compound, space group, system, method, remark, result, expt.
InN, F-43m, -, AM05, -, mean atomic volume 15.5 A^3/atom, InN (P63mc): volume = 15.39 Å³/atom (diffraction)
Ag3BO3, R-3c, positive charge carriers (holes), HSE06 + spin-orbit coupling, -, "S (900 K, doping 1e+18 cm⁻³) 809 μV/K; S (900 K, doping 1e+19 cm⁻³) 610 μV/K; S (900 K, doping 1e+20 cm⁻³) 412 μV/K; S (900 K, doping 1e+21 cm⁻³) 215 μV/K", -
Mo3TiS7Te, Pm, -, optPBE-vdW, -, mean atomic volume 20.0 A^3/atom, -
Ag6BiF12(21-31) surface, R-3, -, r2SCAN, -, surface energy σ 0.27 J/m², -
Al3B3P4As2, P3m1, "neutral B vacancy (next to 4 P), supercell size: 48 atoms", r2SCAN, doubtful, total magnetic moment per cell 0.997 μB, -
Ca2Pd5Cu2In, P4/mbm, dilute Sn impurity, r2SCAN, it replaces In, enthalpy of dissolution per solute atom at saturation -0.01 eV; volume change -0.5 Å³ per solute atom, -
AuGa2Te4, P-42m, -, r2SCAN+rVV10, -, unscreened free-electron (Drude) plasma energy 2.72 eV; lowest principal unscreened plasma frequency 1.58 eV; position of the lowest plasmon resonance 15.06 eV; solar energy absorption of an opaque layer 68 %; light transmittance τv of a 10 nm layer 56 %; width of the hyperbolic frequency range 0.28 eV, -
CsP2IO8, C2/m, -, r2SCAN, -, mean atomic volume 16.6 A^3/atom, -
Cu2AgAl2, P4/mbm, -, r2SCAN, -, Cu 3d partial density of states at the Fermi level per eV per Cu atom 0.063; Ag 4d partial density of states at the Fermi level per eV per Ag atom 0.052; Al 3p partial density of states at the Fermi level per eV per Al atom 0.25, -
Ti2FeIrSb2, R3m, -, r2SCAN, -, absolute local spin moment on Fe including SOC 1.89 μB; net spin moment with SOC 0.94 μB per formula unit, -
GdHTe, P-6m2, -, r2SCAN, -, electron DOS mass mde 5.5 m₀; NC (300 K) 3.2e+20 per cm³; energy separation to the next conduction band of the same spin 0.07 eV; mh 0.34 m₀; hole DOS effective mass 0.44 m₀; effective density of states at the valence band edge at 300 K 7.3e+18 per cm³, -
ordered YIn0.5Al0.5, Amm2, -, HSE06, doubtful, average vF 3.132 10⁵ m/s, -
Mn5Ir3, Cmmm, -, r2SCAN, -, self-consistent r2SCAN anisotropy field 27.6 T; hardness parameter κ from self-consistent r2SCAN calculations 6.07; self-consistent r2SCAN energy-product limit 28 kJ/m³; r²SCAN-calculated μ_0M_s 0.37 T, -
Ag5ZnGa2, Pbam, -, r2SCAN, -, optical absorption per unit volume of a small spherical particle in water between 400 and 700 nm 19 μm²/μm³; optical absorption per unit volume of a small spherical particle in water between 700 and 1350 nm 1.3 μm²/μm³, -
SnxGe1−xO2 (x = 0.119), P4_2/mnm, randomly mixed alloy, HSE06, -, computed band gap in the presence of spin-orbit coupling 3.51 eV; computed band gap bowing parameter 1.12 eV, -
Rb3CeDy2S6, C2/m, -, r2SCAN+rVV10, 4f levels left out, energy above the hull (EAH) 4 meV atom⁻¹; density ρ 4.56 g cm⁻³; net magnetic moment excluding Dy 4f moments 0.00 μB per formula unit, -